First-principles data

Compound  Space group  System  Theory  Result  lab value
PdFeScZr  I4/mmm  -  PBEsol+DMFT  Sommerfeld constant 11.220 mJ/(mol K²)  -
MoHf4  R-3m  -  PBEsol+DMFT  Sommerfeld constant 9.740 mJ/(mol K²)  -
Ga4MnMgSe8  C2  -  r2SCAN+rVV10  S_vib(50 K) 67 J/(mol K); S_vib(100 K) 182 J/(mol K); S_vib(200 K) 368 J/(mol K); S_vib(298 K) 494 J/(mol K); S_vib(600 K) 731 J/(mol K); S_vib(1000 K) 907 J/(mol K)  -
NiPdCo4  P3m1  (11-20) facet, 3.8 Å thick film  PBEsol+DMFT  Sommerfeld constant 232.56 mJ/(mol K²)  -
tetragonal spinel Mn3O4  -  -  harmonic phonons (r2SCAN+U, with PBEsol+U's Born charges)  first phononic bandgap edge ratio f_upper/f_lower from r2SCAN+U (1 when there is no gap) 1; E_ZPE (r²SCAN+U) 66.0 meV atom⁻¹; vibrational entropy at 298 K (r2SCAN+U) 128.1 J/(mol K); r2SCAN+U harmonic constant-volume heat capacity at 298 K 134.4 J/(mol K)  standard entropy 37.2 cal/(mol K) (298 K), heat capacity 139.7 J/(mol K) (298.15 K, evaluated table of thermochemical data)
Fe9Ca4O17  C2  -  DFT-r2SCAN  energy above the convex hull 15 meV atom⁻¹; E_coh per atom 5.39 eV per atom; DOS at E_F 0.18 per eV per atom; band value of the electronic specific heat coefficient 12.6 mJ/(mol K²); volumetric mass density 4.45 g/cm³  -
Ca2TiIr3Ge4  P-4m2  -  DFT-r2SCAN  energy above the convex hull 97 meV atom⁻¹; E_coh per atom 5.23 eV per atom; DOS at E_F 0.57 per eV per atom; band value of the electronic specific heat coefficient 13.3 mJ/(mol K²); volumetric mass density 9.00 g/cm³; formation energy with SOC -0.650 eV per atom  -
Mg2RhIrO8  Cmmm  -  DFT-r2SCAN  S_vib(50 K) 8 J/(mol K); S_vib(100 K) 37 J/(mol K); S_vib(200 K) 116 J/(mol K); S_vib(298 K) 192 J/(mol K); S_vib(600 K) 367 J/(mol K); S_vib(1000 K) 511 J/(mol K)  -
LaCoBN  P4/nmm  (100) surface, 5.5 Å film  PBEsol+DMFT  Sommerfeld constant 4.100 mJ/(mol K²)  -
Ga3FeNb2  P6_3/mmc  (10-10) facet, 4.4 Å thick film  PBEsol+DMFT  Sommerfeld constant 25.602 mJ/(mol K²)  -
RuOs3Se8  R-3  -  DFT-PBEsol  mean linear thermal expansivity at 300 K 6.394 ×10⁻⁶ K⁻¹; Gruneisen gamma at 300 K 1.543; isobaric heat capacity C_p at T = 300 K 278.4 J/(mol K); entropy at 298.15 K 334.3 J/(mol K)  -
PuOTe  P4/nmm  -  DFT-r2SCAN  E_coh per atom 5.20 eV per atom; DOS at E_F 0.20 per eV per atom; band value of the electronic specific heat coefficient 1.41 mJ/(mol K²); volumetric mass density 10.55 g/cm³; formation energy with SOC -2.428 eV per atom  -
RhFe2Cr  I4/mmm  -  PBEsol+DMFT  Sommerfeld constant 25.276 mJ/(mol K²)  -
IrRhY  Imma  -  DFT-r2SCAN  energy above the convex hull 0.0 meV atom⁻¹; E_coh per atom 6.39 eV per atom; DOS at E_F 0.49 per eV per atom; band value of the electronic specific heat coefficient 3.48 mJ/(mol K²); volumetric mass density 12.01 g/cm³; formation energy with SOC -0.835 eV per atom  -
Ga4IrRh2Ca  R-3m  -  DFT-r2SCAN  energy above the convex hull 97 meV atom⁻¹; E_coh per atom 4.54 eV per atom; DOS at E_F 0.42 per eV per atom; band value of the electronic specific heat coefficient 7.84 mJ/(mol K²); volumetric mass density 8.80 g/cm³; formation energy with SOC -0.606 eV per atom  -
Sn2NbTi3  P-3m1  -  DFT-r2SCAN  energy above the convex hull 0.0 meV atom⁻¹; E_coh per atom 4.88 eV per atom; DOS at E_F 0.54 per eV per atom; band value of the electronic specific heat coefficient 7.68 mJ/(mol K²); volumetric mass density 7.21 g/cm³; formation energy with SOC -0.379 eV per atom  -